Calculated properties

At the r²SCAN level, Si3 Sn1 in P-4m2 (under biaxial strain of -0.75% in the (001) plane) shows an a-axis length of 4.002 Å, a unit-cell parameter c of 5.787 Å, a density of 3.636 g/cm3, an avg. NN distance r_NN of 2.430 Å, a min. Si–1NN distance of 2.388 Å and a longest Si bond length in the first coordination shell of 2.556 Å.
Measurements on NaNCO (R3m) find a = 3.576, c = 15.1 Å and a density of 1.937 g/cm³ (F5_1 type). At the r²SCAN level, NaNCO in R3m shows an a-axis length of 3.561 Å, a unit-cell parameter c of 15.07 Å, a density of 1.957 g/cm3, an avg. NN distance r_NN of 1.504 Å, a min. N–1NN distance of 1.186 Å and a longest N bond length in the first coordination shell of 1.186 Å.
According to GGA-PBEsol, a (100) film of CdAl2 (about 7 Å thick ({110} on the underlying cubic axes)) has an a-axis length of 4.171 Å, a b of 9.150 Å, an avg. NN distance r_NN of 2.770 Å and a separation of the outermost nuclei along the surface normal of 5.796 Å.
At the GGA-PBEsol level, In3 N4 Sc1 in P4/mmm ((001) biaxial strain, ε_∥ = -3%) shows an a-axis length of 4.475 Å and a unit-cell parameter c of 4.726 Å.
At the GGA-PBEsol level, a substitutional zinc impurity at the nickel site in Co1 Fe3 Ni2 in P4/mmm (25% Zn-doped) shows an a-axis length of 2.473 Å, a unit-cell parameter c of 10.73 Å, a ⟨d_NN⟩ (dopant site, 12-fold coordination) of 2.531 Å and a volume change per atom of 1.540 %.
In the lab, AlNi (Pm-3m) shows a = 2.88 Å and a density of 5.9 g/cm³ (298 K). According to GGA-PBEsol, B2 AlNi has an a-axis length of 2.862 Å, a density of 6.066 g/cm3, an avg. NN distance r_NN of 2.479 Å and a mean nearest-neighbour (NN) distance of aluminum for a coordination number of 8 of 2.479 Å.
Experimentally, LaP (Fm-3m) has a = 6.025 Å (X-ray diffraction) and a density of 5.157 g/cm³ (X-ray). According to GGA-PBEsol, B1 LaP has an a-axis length of 5.977 Å, a density of 5.285 g/cm3 and an avg. NN distance r_NN of 2.988 Å.
When CaSb2O6 (P-31m) is measured, a = 5.22, c = 5.01 Å. At the GGA-PBEsol level, PbSb2O6-type CaSb2O6 shows an a-axis length of 5.270 Å, a unit-cell parameter c of 5.025 Å, a density of 5.215 g/cm3 and an avg. NN distance r_NN of 2.048 Å.
According to r²SCAN, Ge2 Si1 Sn1 in P-4m2 has an a-axis length of 4.110 Å and a unit-cell parameter c of 5.864 Å.
At the GGA-PBE level, Ge2 Hf1 O8 Zr1 in I-4 shows an a-axis length of 4.911 Å, a unit-cell parameter c of 10.65 Å, a density of 7.021 g/cm3, an avg. NN distance r_NN of 1.862 Å, a min. Ge–1NN distance of 1.804 Å and a longest Ge bond length in the first coordination shell of 1.806 Å.
At the r²SCAN level, CdZnS2 in P-4m2 shows an a-axis length of 3.957 Å, a unit-cell parameter c of 5.709 Å, a density of 4.494 g/cm3 and an avg. NN distance r_NN of 2.398 Å.
According to GGA-PBEsol, a substitutional indium impurity at the titanium site (site 2 of 2) in Hf1 O8 Ti2 Zr1 in Pm (substituted fraction x = 1/4) has an a-axis length of 6.349 Å, a b of 3.920 Å, a unit-cell parameter c of 9.316 Å, a ⟨d_NN⟩ (dopant site, 5-fold coordination) of 2.106 Å and a volume change per atom of 3.980 %.
According to GGA-PBE, a substitutional calcium impurity at the cadmium site in Cd1 F8 Sr3 in Pm-3m (substituted fraction x = 1/4) has an a-axis length of 5.769 Å, a ⟨d_NN⟩ (dopant site, 8-fold coordination) of 2.444 Å and a volume change per atom of 0.162 %.
When Pt3Sn (L1_2, Pm-3m) at ambient pressure is measured, a = 4.01 Å (298 K). According to GGA-PBEsol, L12 Pt3Sn (pressurized to 6 GPa) has an a-axis length of 3.974 Å, a density of 18.62 g/cm3, an avg. NN distance r_NN of 2.810 Å, a min. Sn–1NN distance of 2.810 Å, a longest Sn bond length in the first coordination shell of 2.810 Å and a volumetric change of -2.406 %.
At the LDA level, Fe2CoPd3Ni2 in Pmmm (+1.5% biaxial strain in the (100) plane) shows an a-axis length of 3.506 Å, a b of 3.762 Å, a unit-cell parameter c of 7.341 Å, a density of 10.41 g/cm3, an avg. NN distance r_NN of 2.500 Å and a min. Pd–1NN distance of 2.500 Å.
At the GGA-PBEsol level, Mo1 Si8 W3 in P2/m (uniaxial strain ∥ [001]: +0.8%) shows an a-axis length of 4.511 Å, a b of 4.524 Å, a unit-cell parameter c of 7.899 Å, a density of 8.983 g/cm3, an avg. NN distance r_NN of 2.592 Å and a min. W–1NN distance of 2.606 Å.
At the r²SCAN level, Ga3N2As in P3m1 shows an a-axis length of 3.439 Å, a unit-cell parameter c of 8.652 Å, a density of 5.849 g/cm3, an avg. NN distance r_NN of 2.030 Å, a min. N–1NN distance of 1.945 Å and a longest N bond length in the first coordination shell of 2.064 Å.
At the GGA-PBEsol level, HfTaCN in P4/mmm shows an a-axis length of 3.153 Å, a unit-cell parameter c of 4.492 Å, a density of 14.33 g/cm3 and an avg. NN distance r_NN of 2.229 Å.
According to GGA-PBEsol, Be1 Se2 Zn1 in R3m (under biaxial strain of +0.5% in the (0001) plane) has an a-axis length of 3.829 Å, a unit-cell parameter c of 18.70 Å, a density of 4.875 g/cm3, an avg. NN distance r_NN of 2.282 Å, a min. Zn–1NN distance of 2.398 Å and a longest Zn bond length in the first coordination shell of 2.429 Å.
As measured, Hf (hexagonal, P63/mmc) at ambient pressure has a = 3.19 Å and a density of 13.28 g/cm³ (293 K). At the GGA-PBEsol level, hcp Hf in P63/mmc (pressurized to 4 GPa) shows an a-axis length of 3.122 Å, a unit-cell parameter c of 4.954 Å, a density of 14.18 g/cm3, an avg. NN distance r_NN of 3.063 Å, a min. Hf–1NN distance of 3.063 Å and a longest Hf bond length in the first coordination shell of 3.122 Å.
Experimentally, Rh (Fm-3m) has a = 3.796 Å (fcc, 293 K) and a density of 12.4 g/cm³ (cubic). At the GGA-PBEsol level, Rh shows an a-axis length of 3.780 Å, a density of 12.65 g/cm3, an avg. NN distance r_NN of 2.673 Å and a mean nearest-neighbour (NN) distance of rhodium for a coordination number of 12 of 2.673 Å.
In experiments on unstrained SnO2 (rutile, P42/mnm), a = 4.737, c = 3.186 Å (low temperature). In experiments on unstrained SnO2 (tetragonal, P42/mnm), the density is 6950 kg/m³ (293 K). At the GGA-PBEsol level, rutile SnO2 in P42/mnm (-4.5% biaxial strain in the (001) plane) shows an a-axis length of 4.558 Å, a unit-cell parameter c of 3.339 Å, a density of 7.213 g/cm3, an avg. NN distance r_NN of 1.986 Å, a min. Sn–1NN distance of 1.986 Å and a longest Sn bond length in the first coordination shell of 2.078 Å.
Measurements on unstrained RuO2 (rutile, P42/mnm) find a = 4.492, c = 3.106 Å (295 K). Measurements on unstrained RuO2 (tetragonal, P42/mnm) find a density of 6970 kg/m³ (298 K). According to GGA-PBEsol, rutile RuO2 (under biaxial strain of +2% in the (001) plane) has an a-axis length of 4.555 Å, a unit-cell parameter c of 3.044 Å, a density of 6.997 g/cm3, an avg. NN distance r_NN of 1.958 Å, a min. Ru–1NN distance of 1.958 Å and a longest Ru bond length in the first coordination shell of 1.978 Å.
In experiments on Nb (Im-3m) at ambient pressure, the density is 8.5 g/cm³ (298 K). In experiments on Nb (bcc, Im-3m) at ambient pressure, a = 3.3 Å (273 K). According to GGA-PBEsol, Nb (pressurized to 6 GPa) has an a-axis length of 3.241 Å, a density of 9.064 g/cm3, an avg. NN distance r_NN of 2.807 Å, a min. Nb–1NN distance of 2.807 Å, a longest Nb bond length in the first coordination shell of 2.807 Å and a volumetric change of -3.018 %.